P4Th3 (space group No. 220), temperature: 600, bands: hse06, carriers: electrons, doping: 19
functional: AMSET without the carriers' screening of phonons (r²SCAN's bands fitted to HSE06's, with spin-orbit coupling)
electron mobility at 600 K (AMSET): 94 cm² V⁻¹ s⁻¹
μe (AMSET, 600 K, second-best axis): 94 cm² V⁻¹ s⁻¹
fraction of electron scattering due to polar phonons in the pure crystal at 600 K: 97 %
electron POP scattering rate at 600 K (undoped crystal): 53.5 per ps
electron mobility at n = 10¹⁹ cm⁻³ and 600 K (AMSET): 83 cm² V⁻¹ s⁻¹
AMSET n-type conductivity at 600 K for n = 10¹⁹ cm⁻³: 134 S/cm

Cs2Pb3F8 (space group C2/m)
functional: DFT (r2SCAN)
E_hull: 76 meV/atom
cohesive energy of the solid: 3.89 eV per atom
ρ_calc: 5.24 g/cm3
formation enthalpy with spin-orbit coupling: -2.513 eV per atom

SnV3 (space group No. 223), (110) surface, top layer a half layer of V, then V
functional: DFT (r2SCAN)
WF: 4.1 eV

HOV (space group No. 216)
functional: DFT (r2SCAN)
magnetisation μ0M: 0.94 T

GeO (space group Pca21), sheet, 1 layer
functional: rVV10
hole effective mass mh* harmonically averaged over directions: 4.802 mₑ

brucite H2MgO2
functional: HSEsol, Reuss's bound, as under hydrostatic pressure
bulk modulus B0: 50 GPa
experiment: bulk modulus = 46 GPa (Brillouin scattering)

FeMoO4F (space group P4/nmm)
functional: r²SCAN+U
electron effective mass in the ab plane: 2.5 mₑ

cubic Ir2P (100)/rhombohedral CaSnF6 (11-20)
functional: r²SCAN+rVV10 with HSE06 band edges
remark: this method failed a lab check: a barrier's change between two metals on one substrate
Schottky barrier to the conduction band: 1.34 eV
Schottky barrier to the valence band: 6.63 eV

Br4OW (space group No. 79), Nb atom occupying a W lattice site
functional: r²SCAN+rVV10 with HSE06 band edges
remark: further charges may be stable
number of unpaired electrons (q = 0): 1
number of unpaired electrons (q = -1): 0.00

Co2Cu2Ni (space group P-1), P-1 order with 50% unlike pairs
functional: hybrid DFT (HSE06)
near-Fermi-level density of states (DOS, window half-width ≈ 0.4 eV): 0.230 states/eV per atom
degree of spin polarisation around EF: -14.20 %
largest local magnetic moment (spin contribution): 2.147 μ_B

Pd9ScZn2 (space group No. 123)
functional: DFT (r2SCAN)
absorption cross section per particle volume (C_abs/V) for a small sphere immersed in water, 400 to 700 nm: 14 μm²/μm³
absorption cross section per particle volume (C_abs/V) for a small sphere immersed in water, 700 to 1350 nm: 6.2 μm²/μm³

InPSi2 (space group No. 31)
functional: a learned potential, harmonic, on a structure that the potential relaxed and DFT didn't
frequency of the softest zone-centre optic mode with a machine-learning interatomic potential (negative when imaginary): 63 1/cm
ML-potential frequency of the top Gamma-point phonon excluding the LO shift: 507 1/cm
MLIP-predicted frequency of the softest cell-doubling mode (negative for an unstable mode): 51 1/cm
frequency of the most unstable phonon mode with a machine-learned interatomic potential (negative, or 0 if all modes are stable): 0 1/cm
phonon ω_max (MLIP): 508 1/cm
average vibrational frequency calculated with a machine-learned force field: 276 1/cm

β-O2Se (space group No. 26)
functional: r²SCAN+rVV10
elastic constant C44: 11.6 GPa
elastic constant C55: 15.4 GPa
elastic constant C66: 16.3 GPa

Ba2S4Sn (space group No. 40), (110) surface, top layer S, then S and S, from the bulk band edges
functional: hybrid DFT (HSE06)
surface IP: 6.8 eV

S2Te2TiW (space group No. 187)
functional: rVV10
lowest zone-centre optic mode frequency (negative when imaginary): 30.01 1/cm

Cr2NiO8Pb (space group No. 164)
functional: r²SCAN+U
VB effective density of states at room temperature: 5.5e+20 cm⁻³
spacing between the uppermost valence band and the next one of like spin: 0.00 eV
separation of the valence-band edges of the two spin channels: 0.06 eV